Calculated properties

1. Cu3FeCmTi3O12 (space group R-3): r2SCAN+U calculated least direct gap 1.38 eV, calculated band gap with spin-orbit coupling 0.88 eV
2. perfluoropentacene (C22F14): HSE06 hybrid DFT calculated least direct gap 0.84 eV [experimental value: C22F14 (P21/c): band gap = 2.5 eV (film, 10 nm)]
3. C12H9ClN2O4 (space group P-1): HSE06 hybrid DFT calculated least direct gap 2.11 eV, calculated band gap with spin-orbit coupling 2.05 eV
4. Br2 Cl1 In1 Pb1 (space group Cmcm): r2SCAN+rVV10 calculated least direct gap 2.39 eV, calculated band gap with spin-orbit coupling 1.91 eV
5. NpSnBr6 (space group C2/m): r2SCAN+rVV10 calculated least direct gap 1.11 eV, calculated band gap with spin-orbit coupling 1.10 eV
6. Dy1 K2 Se4 Tb1 (space group P2/m): HSE06 hybrid DFT (remark: 4f levels left out) calculated least direct gap 2.69 eV
7. Ba2 Cu1 H6 O6 (space group P2_1/c): r2SCAN+U calculated least direct gap 2.69 eV
8. Bi1 Cs1 Mg1 (space group P4/nmm): HSE06 hybrid DFT calculated least direct gap 1.23 eV
9. Cs2 Cu1 Rb3 Sb2 (space group R-3m): HSE06 hybrid DFT calculated least direct gap 1.80 eV, calculated band gap with spin-orbit coupling 1.53 eV, calculated least direct gap with spin-orbit coupling 1.65 eV
10. YO(OH) (space group P21/m): HSE06 hybrid DFT calculated least direct gap 5.84 eV, calculated band gap with spin-orbit coupling 5.78 eV
11. B3 Ge1 (space group Imma): HSE06 hybrid DFT calculated least direct gap 2.34 eV, calculated band gap with spin-orbit coupling 2.32 eV, density 4.12 g/cm³, energy above competing phases -9 meV/atom
12. C9H7FO4 (space group P-1): r2SCAN+rVV10 calculated least direct gap 3.33 eV
13. Mn1 O8 S2 Sr1 (space group R-3): HSE06 hybrid DFT calculated least direct gap 6.68 eV
14. Ce1 La1 Li2 Se4 (space group P2/m): r2SCAN+rVV10 calculated least direct gap 0.71 eV
15. Be2 Cl6 Co1 (space group C2/c): HSE06 hybrid DFT calculated least direct gap 4.66 eV
16. Cd1 O5 P1 Tl1 (space group C2/c): HSE06 hybrid DFT calculated least direct gap 3.01 eV, calculated band gap with spin-orbit coupling 2.72 eV, calculated least direct gap with spin-orbit coupling 3.01 eV
17. C15H14N2OS2 (space group P-1): r2SCAN+rVV10 calculated least direct gap 2.23 eV
18. Br8 Ca2 Na1 Y1 (space group P2/m): HSE06 hybrid DFT calculated least direct gap 5.24 eV, calculated band gap with spin-orbit coupling 5.13 eV
19. Ca1 F9 Ni2 Tl3 (space group P-3m1): HSE06 hybrid DFT calculated least direct gap 5.22 eV, calculated band gap with spin-orbit coupling 4.94 eV
20. Ac1 Ge1 I1 Mg1 (space group R-3m): r2SCAN+rVV10 calculated least direct gap 1.26 eV, calculated band gap with spin-orbit coupling 1.07 eV
21. SmInS3 (space group Pmc21): r2SCAN meta-GGA (remark: 4f levels left out) calculated least direct gap 1.90 eV
22. C20H20AgF6N4P (space group I-4): HSE06 hybrid DFT calculated least direct gap 4.08 eV, calculated band gap with spin-orbit coupling 4.05 eV
23. Ag3 Cl2 F6 Tl1 (space group C2/m): HSE06 hybrid DFT calculated least direct gap 0.75 eV, calculated band gap with spin-orbit coupling 0.65 eV
24. C10H12N4O3 (space group P2_1): HSE06 hybrid DFT calculated least direct gap 4.15 eV, calculated band gap with spin-orbit coupling 4.15 eV